Calculated properties

With r²SCAN, we obtain for ThNiBN (P4/nmm) a largest atomic moment of 0.34 μB, a magnetisation of 0.00 T, a size of the spin polarisation at Fermi level of 0.00 % and a lead of parallel spins over the best other order of -5 meV per magnetic atom. With HSE06, we obtain for Eu₅Cr₂O₁₂ (C2/m) a theoretical band gap of 0.5 eV. With r²SCAN, we obtain for CrTe₂(100) (Pa-3) a work function of 4.8 eV. With r²SCAN, we obtain for La₃Cu₃Sb₄ (I-43d) (at 600 K) a lattice thermal conductivity of 1.3 W/(m K), an isotopically pure lattice thermal conductivity of 1.4 W/(m K), a lattice thermal conductivity in 100 nm grains of 1.1 W/(m K), a lattice thermal diffusivity of 0.76 mm²/s, an isochoric heat capacity of 1.70 MJ/(m³ K) and a heat capacity weighted anharmonic linewidth percent of frequency of 2.6. Calculations on the AlP/HgₓMg₁₋ₓS (x = 0.125) heterojunction on a (110) AlP₀.₈₇₅Sb₀.₁₂₅ substrate with HSE06+SOC yield a hole barrier from the first layer into the second of 1.22 eV, a theoretical first layer's gap of 2.16 eV and a theoretical second layer's gap of 3.38 eV. With r²SCAN, we obtain for Sr₃AgBiO₆ (R-3c) an electron mass (in the ab plane) of 0.45 m_e and an electron mass (along c) of 0.44 m_e. With r²SCAN, we obtain for amorphous Fe46Co38B16 (remark: a learned potential made the glass) a density of 7.85 g/cm³. With r²SCAN+SOC, we obtain for chalcopyrite CuInS₂ (I-42d) (remark: The undoped crystal's own electrons and holes change the coefficient by 10 μV/K or more up to 10¹⁹ per cm³ at 600 K and up to 10²⁰ at 900 K, and the second set's often at heavier doping and lower temperature too. Those values, of which some even have their sign reversed, hang on the gap, and on giving electrons and holes the same relaxation time. r2SCAN usually makes a gap too narrow. HSE06 gives these bands a gap of 1.19 eV) a undoped conductivity over relaxation time (300 K) of 0.0025 ×10¹⁸ per Ω m s, a undoped conductivity over relaxation time (600 K) of 0.19 ×10¹⁸ per Ω m s and a undoped conductivity over relaxation time (900 K) of 0.95 ×10¹⁸ per Ω m s. Experiment gives Cs2LiInCl6 (R-3m) a volume of 28.02 Å³/atom (diffraction). Calculations on Cs₂LiInCl₆ (Fm-3m) with TPSS yield a volume of 29 Å³ per atom. Calculations on n-type carriers in TbN (Fm-3m) with HSE06 yield a Seebeck coefficient at 300 K (doping 1e+18 per cm³) of -422 μV/K, a Seebeck coefficient at 300 K (doping 1e+19 per cm³) of -230 μV/K and a Seebeck coefficient at 300 K (doping 1e+20 per cm³) of -79 μV/K. Calculations on NbCuGe (I4/mmm) with r²SCAN yield an energy of formation of -0.3 eV per atom. With r²SCAN+SOC, we obtain for holes in antiperovskite Sr3SbN (Pm-3m) (remark: The undoped crystal's own electrons and holes change the coefficient by 10 μV/K or more up to 10¹⁸ per cm³ at 600 K and up to 10¹⁹ at 900 K, and the second set's often at heavier doping and lower temperature too. Those values, of which some even have their sign reversed, hang on the gap, and on giving electrons and holes the same relaxation time. r2SCAN usually makes a gap too narrow. HSE06 gives these bands a gap of 0.86 eV) a Seebeck coefficient at 600 K (doping 1e+18 per cm³) of 436 μV/K, a Seebeck coefficient at 600 K (doping 1e+19 per cm³) of 345 μV/K, a Seebeck coefficient at 600 K (doping 1e+20 per cm³) of 179 μV/K and a Seebeck coefficient at 600 K (doping 1e+21 per cm³) of 76 μV/K. With r²SCAN shifted to the HSE06 gap, we obtain for RbNaScF5 (C2/c) a refractive index at 589 nm (at 5° from c) of 1.39, a refractive index at 589 nm (along b) of 1.42 and a refractive index at 589 nm (nearly perpendicular to the bc plane) of 1.42. Calculations on p-type conduction in BaIrP (P2₁3) with r²SCAN+SOC (remark: The undoped crystal's own electrons and holes change the coefficient by 10 μV/K or more up to 10²¹ per cm³ at 300 K, up to 10²¹ at 600 K and up to 10²¹ at 900 K, and the second set's often at heavier doping and lower temperature too. Those values, of which some even have their sign reversed, hang on the overlap, and on giving electrons and holes the same relaxation time. r2SCAN can close a real gap. HSE06 gives these bands no gap) yield a Seebeck coefficient at 600 K (doping 1e+18 per cm³) of 1 μV/K, a Seebeck coefficient at 600 K (doping 1e+19 per cm³) of 1 μV/K, a Seebeck coefficient at 600 K (doping 1e+20 per cm³) of 1 μV/K and a Seebeck coefficient at 600 K (doping 1e+21 per cm³) of 6 μV/K. With r²SCAN+rVV10, we obtain for Cr₂O₃(01-12)/cubic ZnS(110) a work of separation of 0.574 J/m², a shortest distance across of 2.05 Å and an interface dipole of -0.533 eV. Calculations on AlNbO₃ (R-3) with HSE06 yield a theoretical band gap of 0.8 eV.